Simulation summary

Nb$_{2}$CGa MAX phase [P6$_{3}$/mmc, No. 194] by DFT (PBE) -> density of electronic states g(E) within roughly 0.2 eV on either side of the Fermi level 0.426 states/eV per atom
α-CaF$_{2}$ by DFT (PBEsol) -> static dielectric constant κ 7.8; vs expt.: static permittivity 6.8 (at 300 K, by the method of substitution, on single crystals)
ordered RbI$_{0.75}$Br$_{0.25}$ [Pm-3m, No. 221] by HSEsol -> theoretical band-gap energy 4.90 eV
Re$_{3}$As$_{7}$ [Im-3m, No. 229], compare: mixture by DFT (PBEsol) -> GGA-PBEsol atomic volume 16.74 A^3/atom, E$_{form}$ at the PBEsol level -0.119 eV per atom; vs expt.: volume 16.54 Å³/atom (diffraction), formation enthalpy -22.8 kcal/mol (298 K)
TaHf$_{2}$C$_{2}$N [P-3m1, No. 164] by DFT (r2SCAN) (remark: doubtful: it includes the strain energy of another functional's geometry) -> ΔE$_{f}$ -1.37 eV per atom
ordered CdTe$_{0.75}$S$_{0.25}$ [P-43m, No. 215] by PET-OMAD-S (machine-learned potential) -> isotropic shear modulus μ (Hill approximation) 12.44 GPa, aggregate Young's modulus Y (VRH) 34.05 GPa, frequency of the highest optical mode at Γ in the computed cell 235.0 cm⁻¹, enthalpy of mixing ΔH$_{mix}$ from the F-43m end members CdTe and CdS 24.67 meV per atom, ν$_{H}$ 0.369, aggregate compressional wave velocity V$_{P}$ 3.248 km s⁻¹
V$_{2}$Tl$_{2}$HBr$_{5}$ [Cm, No. 8] by r²SCAN+U+rVV10 -> ΔE$_{f}$ -0.88 eV per atom
Cs$_{3}$Sb [P6$_{3}$/mmc, No. 194] by DFT (PBEsol) -> wavenumber of the lowest-lying optical phonon at the Brillouin zone centre (negative if imaginary) 20.67 cm⁻¹
ReRb$_{2}$Cl$_{6}$ [Fm-3m, No. 225] by r²SCAN+rVV10 -> rigidity modulus 11 GPa, E-modulus 27 GPa
BNH2 [P3m1] by the Bethe-Salpeter equation (on r²SCAN's bands) -> Bethe-Salpeter binding energy E$_{b}$ of the first singlet exciton 0.424 eV, splitting between the lowest singlet and the lowest bright exciton 315 meV, energy of the lowest singlet exciton relative to the lowest triplet 28.3 meV
PtMn$_{3}$B$_{2}$ [Amm2, No. 38] by DFT (r2SCAN) -> cell volume per atom 11.3 A^3/atom
Rb2SnF6 [P-3m1] by DFT (r2SCAN) -> density 4.43 g/cm^3, E$_{coh}$ per atom 4.11 eV per atom
Th$_{4}$CsAs$_{5}$ [R-3m, No. 166] by DFT (PBE) -> ΔE$_{f}$ -1.20 eV per atom
filled skutterudite Fe$_{4}$ThP$_{12}$ by r²SCAN, at 300 K with vibrations -> phonon-corrected volume V at 300 K from the r2SCAN meta-GGA 13.98 A^3/atom; vs expt.: volume 13.96 Å³/atom (diffraction)
LiBO$_{2}$ [Cmc2$_{1}$, No. 36] by DFT (r2SCAN) -> energy relative to the most stable decomposition products 22 meV per atom
NaBe$_{2}$BO$_{3}$F$_{2}$ [C2, No. 5] by DFT (r2SCAN) -> theoretical direct band gap 6.78 eV
cubic ZnSe, -1% (111) biaxial strain by DFT (PBEsol) -> theoretical band-gap energy 1.27 eV; vs expt.: unstrained ZnSe (zincblende, F-43m): band gap 2.7 eV (298 K)
WTi$_{2}$B$_{6}$ [R-3m, No. 166] by DFT (r2SCAN) -> cell volume per atom 8.5 A^3/atom
MnO [Pa-3], transition: Néel by r²SCAN+U fit to orders, mean field -> MFA antiferromagnetic transition temperature T_N by energy-mapping analysis 714 K
MgZn3 [P63/mmc] by DFT (PBEsol) (remark: doubtful: the cell and its end members may not have kept one structure) -> mixing enthalpy (reference states: Zn and Mg, both in space group P63/mmc) -52.44 meV per atom
Sn$_{4}$Er$_{4}$CaTe$_{11}$ [P-1, No. 2] by DFT (r2SCAN) -> density 6.30 g/cm^3
RuSi$_{3}$O$_{8}$ [Immm, No. 71] by DFT (PBEsol) (remark: not the ground state) -> theoretical band-gap energy 0.00 eV
TmTlS$_{2}$ [R-3m, No. 166] by DFT (r2SCAN) (remark: 4f moments left out) -> net magnetic moment μ 0.00 μ_B/atom
ZnPt$_{2}$Ta [I4/mmm, No. 139] by DFT (r2SCAN) -> density 17.25 g/cm^3, E$_{coh}$ per atom 5.78 eV per atom, total DOS at the Fermi energy 0.622 per eV per atom
Sr2Lu3As3 [I4/mmm] by r²SCAN+rVV10 -> density 6.40 g/cm^3, energy relative to the most stable decomposition products 63 meV per atom, E$_{coh}$ per atom 4.58 eV per atom, total DOS at the Fermi energy 0.34 per eV per atom
ThMnCoSrO$_{6}$ [P-1, No. 2] by r²SCAN+U -> theoretical direct band gap 1.73 eV
α-LiGaO2 [R-3m] by DFT (r2SCAN) -> density 5.13 g/cm^3, energy relative to the most stable decomposition products 38 meV per atom, E$_{coh}$ per atom 4.70 eV per atom; vs expt.: LiGaO2 (orthorhombic, Pna21): density 4.175 g/cm³
HfH [R3m, No. 160] by DFT (r2SCAN) -> net magnetic moment μ 0.00 μ_B/atom
NpF$_{4}$ [Pm-3m, No. 221] by DFT (r2SCAN) -> density 6.16 g/cm^3, energy relative to the most stable decomposition products 40 meV per atom, E$_{coh}$ per atom 5.54 eV per atom; vs expt.: NpF4 (monoclinic, ZrF4 type, C2/c): density 6.8 g/cm³
In$_{3}$AsSe$_{2}$S [R3m, No. 160] by DFT (r2SCAN) -> high-frequency dielectric constant ε$_{∞}$ (r2SCAN) 9.01
PdCs$_{2}$Se$_{4}$ [C2/m, No. 12], start: r²SCAN by GW (G₀W₀@r²SCAN) -> theoretical band-gap energy 1.65 eV
MnCoF$_{4}$ [Cmmm, No. 65], transition: Curie by PBE force theorem -> Curie-Weiss temperature Θ$_{CW}$ from force-theorem exchange parameters -345 K, magnon bandwidth from the magnetic force theorem 75 meV, magnon stiffness calculated with the force theorem 367 meV Å²